Formula	Space group	Case	Method	Remark	Result	measured
Cs3KF4	Pm-3m	-	HSE06 hybrid DFT	-	calculated smallest valence-to-conduction band separation at the same k-point 7.04 eV	-
monoclinic K3Si3B2O10Cl	C2	-	HSE06 hybrid DFT	-	calculated energy band gap 6.7 eV	-
trigonal ordered BiBr1.5Cl1.5	P-3	-	an optimally tuned hybrid (PBE-based, with a spin-orbit correction)	-	calculated E_g^dir − E_g (optimally tuned hybrid) 0.11 eV	-
SrAl4	I4/mmm	Ba substituting for Sr, 1 in 5	WC	-	electronic density of states near the Fermi level (within about 0.4 eV) 0.298 states/eV per atom	-
Na2Te	Fm-3m	-	a model fitted to full electron-phonon transport (PBEsol, on bands fitted to HSE06's, with spin-orbit coupling)	-	maximum p-type power factor (direction-averaged, from a model fitted to full matrix elements) 4.3 μW/(cm K²)	-
trigonal EuMg2N2	P-3m1	-	GGA-PBE	-	magnetic moment 1.4 μB per atom	-
NiAgCu2	P4/mmm	-	r2SCAN meta-GGA	-	minimum optical phonon frequency ω_min at the Γ point (imaginary modes negative) 124.8 cm⁻¹	-
hexagonal BaAuP	P6_3/mmc	-	r2SCAN+rVV10	-	ρ 7.98 g/cm3; decomposition energy (negative if stable) -76 meV/atom; cohesive energy E_c 4.23 eV atom⁻¹; electronic DOS g(E_F) 0.08 per eV per atom	-
monoclinic CaMn3TiO8	Cm	-	r2SCAN meta-GGA	-	ρ 4.35 g/cm3; decomposition energy (negative if stable) 44 meV/atom; cohesive energy E_c 5.57 eV atom⁻¹	-
orthorhombic indium monoiodide	Cmcm	under 1 GPa pressure	GGA-PBEsol	-	m_h* (harmonic average over directions) 0.158 m_0; Voigt–Reuss–Hill shear modulus 13.00 GPa; aggregate Young's modulus Y (VRH) 33.58 GPa; ν_H 0.292; polycrystalline longitudinal sound velocity 2.705 km/s	-
orthorhombic AcAlSi (011) surface	Imma	-	r2SCAN meta-GGA	-	surface energy 1.0 J/m2	-
γ-VH2	Fm-3m	-	GGA-PBEsol	-	bulk modulus B_0 191 GPa	-
trigonal Li5Mg2Rh2As3	P3m1	-	GGA-PBE	-	volume 15 Å³/atom	-
cubic Y3Al	Pm-3m	-	GGA-PBE	-	ρ 4.46 g/cm3; decomposition energy (negative if stable) 51 meV/atom; cohesive energy E_c 4.19 eV atom⁻¹; electronic DOS g(E_F) 1.30 per eV per atom	-
beta-pearl ash	C2/c	-	r2SCAN meta-GGA	-	static ε_r 7	K2CO3 (P21/c): static permittivity = 4.96 (291 K, dielectric measurement at 200 kHz)
K2CaSnO4	C2/m	-	r2SCAN meta-GGA	-	magnetic moment 0.0 μB per atom	-
orthorhombic Rb2PtAs2	Cmcm	-	Boltzmann equation in r2SCAN+rVV10	-	directionally averaged lattice thermal conductivity κ_L at 300 K from the r2SCAN phonon BTE 0.61 W/(m K); smallest principal value of the lattice thermal conductivity tensor at 300 K from the Boltzmann transport equation with r²SCAN 0.52 W/(m K); ratio of maximum to minimum directional lattice thermal conductivity at 300 K from the Boltzmann transport equation with the r2SCAN functional 1.50	-
KSc3Bi2Te2	R-3m	-	GGA-PBEsol	-	electrical resistivity at 300 K 54 micro-ohm cm	-
CrB-type tantalum monoboride	-	-	GGA-PBEsol	-	electrical resistivity at 300 K 9 micro-ohm cm	resistivity = 100 μΩ cm (293 K)
trigonal KCdAs3O6	P3c1	-	r2SCAN meta-GGA	-	magnetic moment 0.0 μB per atom	-
orthorhombic LiMg2Si	Cmcm	-	GGA-PBE	-	ρ 1.69 g/cm3; decomposition energy (negative if stable) 103 meV/atom; cohesive energy E_c 2.37 eV atom⁻¹; electronic DOS g(E_F) 0.31 per eV per atom	-
trigonal tungsten disulphide	P31m	-	GGA-PBE	-	ρ 6.31 g/cm3; decomposition energy (negative if stable) 111 meV/atom; cohesive energy E_c 5.56 eV atom⁻¹	WS2 (P63/mmc): density = 7.725 g/cm³ (single crystal, X-ray density, X-ray diffraction), cohesive energy = 5.71 eV per atom (heats of formation)
monoclinic RbTiSe2	C2/c	-	r2SCAN meta-GGA	the magnetic order is undecided	magnetic moment 0.2 μB per atom	-
CrAs2O7	C2/c	-	r2SCAN+U	the magnetic order is undecided	largest local moment 1.73 μB; saturation magnetisation μ_0M_s 0.18 T; ferromagnetic stabilization energy relative to the lowest competing magnetic order 0.0 meV per magnetic atom	-